First-principles data

We ran r2SCAN meta-GGA on Mg$_{16}$IrAl$_{12}$ [No. 8] and found that its formation energy is -0.08 eV/atom. We ran r2SCAN meta-GGA on MgCuO2 [Cmme] and found that its Neel temperature is 289 K, its mean field temperature is 435 K, its Curie Weiss temperature is -202 K, its magnon bandwidth is 404 meV, its fastest magnon speed is 170 km/s and its slowest magnon speed is 47 km/s. We ran PET-OMAD-S (machine-learned potential) on In$_{2}$Ga$_{2}$As$_{3}$Sb [No. 160] and found that its volume is 27.0 Å³/atom. We ran r2SCAN meta-GGA on the 121Sb Mössbauer effect in Ag$_{2}$SbTe [No. 38] and found that its isomer shift against InSb (Sb) is -3.12 mm/s, its quadrupole coupling (Sb) is -3.60 mm/s, its field gradient Vzz (Sb) is 8.20 ×10²¹ V/m² and its field gradient's asymmetry (Sb) is 0.49. When Sr$_{2}$NiSi [No. 11] is calculated with r2SCAN meta-GGA, the density is 4.03 g/cm³, the energy above competing phases is 90 meV/atom, the cohesive energy is 3.57 eV/atom and the states at Fermi level is 0.33 per eV per atom. When electrons in BiRuTe [P21/c] is calculated with r2SCAN + SOC (remark: The undoped crystal's own electrons and holes change the coefficient by 10 μV/K or more up to 10¹⁹ per cm³ at 600 K and up to 10²⁰ at 900 K, and the second set's often at heavier doping and lower temperature too. Those values hang on the gap, and on giving electrons and holes the same relaxation time. r2SCAN usually makes a gap too narrow. HSE06 gives these bands a gap of 0.76 eV), the highest power factor over relaxation time (with a coefficient of at least 100 microvolt per K, 300 K) is 10 ×10¹⁰ W/(m K² s). We ran r2SCAN meta-GGA on Ag3I2ClBr6 [C2/m] and found that its mean electron effective mass is 0.49 m_e. When Cs$_{2}$RbPbF$_{6}$ [No. 166] is calculated with r2SCAN meta-GGA, the mean Bader charge (Cs) is 0.92 e, the mean Bader charge (Rb) is 0.90 e, the mean Bader charge (Pb) is 2.02 e and the mean Bader charge (F) is -0.79 e. We ran HSE06 hybrid DFT on Na$_{3}$Sc$_{2}$InO$_{6}$ [No. 12] and found that its calculated least direct gap is 5.37 eV and its calculated band gap with spin-orbit coupling is 5.24 eV. When KCr$_{5}$Te$_{8}$ [No. 12] is calculated with r2SCAN+rVV10 (remark: metallic, and in good metals electrons carry most of the heat), the bulk over shear modulus is 1.88, the longitudinal sound speed is 3.38 km/s, the transverse sound speed is 1.89 km/s, the mean sound speed is 2.10 km/s, the Debye temperature is 209 K and the minimum lattice thermal conductivity is 0.44 W/(m K). When ZnInAl [No. 129] is calculated with PET-OMAD-S (machine-learned potential), the volume is 19.0 Å³/atom. We ran rev-vdW-DF2 on TiW2O8 [P-3m1] and found that its mean electron effective mass is 0.87 m_e. When a film of Fd$\bar{3}$m Lu$_{2}$Ti$_{2}$O$_{7}$(110) on Pnnm FeSe$_{2}$(010) is calculated with r2SCAN+rVV10, the work of separation is 0.76 J/m², the shortest distance across is 2.10 Å and the interface dipole is -0.88 eV. Experiment gives C2H8AgAsF6N2 (Pnma) a volume of 10.87 Å³/atom (293 K, diffraction). We ran r2SCAN+rVV10 on C$_{2}$H$_{8}$AgAsF$_{6}$N$_{2}$ [No. 62] and found that its volume is 10.2 Å³/atom. When C$_{20}$H$_{18}$N$_{2}$O$_{2}$S$_{2}$ [No. 2] is calculated with r2SCAN+rVV10, the hole mass (at 32° from the normal to the bc plane) is 2.0 m_e, the hole mass (at 13° from [10−1]) is 3.3 m_e and the hole mass (at 5° from the normal to the ac plane) is 19 m_e. We ran GGA-PBEsol on Pd$_{7}$In [No. 139] (+2% uniaxial strain along [100]) and found that its lowest optical phonon at the zone centre (negative if imaginary) is 95.84 cm⁻¹.